[experimental] DyHg3 (Ni3Sn type, P63/mmc, 8 atoms per cell): unit-cell volume = 180.9 Å³
[experimental] ZrBr (R-3m, hexagonal axes, Z = 6, X-ray powder diffraction): unit-cell volume = 298.3 Å³
[experimental] Ni3Si (β1, AuCu3 type, Pm-3m, Z = 1): unit-cell volume = 43.1 Å³
[experimental] LiEuPSe4 (Ama2, 28 atoms per cell, crystal structure refinement): unit-cell volume = 714 Å³
[experimental] NdCrO3 (Pnma, 20 atoms per cell, polycrystal, 295 K, powder X-ray diffraction): unit-cell volume = 228.7 Å³
[experimental] K2ScSi4O10F (I4/m, Z = 4, diffraction): unit-cell volume = 1026 Å³
[experimental] LiUPH8O10 (P4/n, 42 atoms per cell, diffraction): unit-cell volume = 442.1 Å³
[experimental] LiMn2O4 (spinel, Fd-3m, Z = 8): unit-cell volume = 560.5 Å³
[experimental] NaBF4 (Cmcm, 24 atoms per cell, diffraction): unit-cell volume = 290.8 Å³
[experimental] AlOs (Pm-3m, 2 atoms per cell): unit-cell volume = 27.03 Å³
[experimental] Al2Fe3Si3 (P-1, Z = 2, 293 K, diffraction): unit-cell volume = 200.6 Å³
[experimental] BaTeWO5F2 (P21/c, Z = 4, 293 K, diffraction): unit-cell volume = 607 Å³
[experimental] Mo3Ge (cubic, Pm-3n, Z = 2): unit-cell volume = 119.8 Å³
[experimental] LaFe4As12 (Im-3, Z = 2): unit-cell volume = 577 Å³
[experimental] PrAu2Si2 (ThCr2Si2 type, I4/mmm, 10 atoms per cell, X-ray powder diffraction): unit-cell volume = 188.7 Å³
[experimental] Ga4Na (Al4Ba type, I4/mmm, Z = 2): unit-cell volume = 199.6 Å³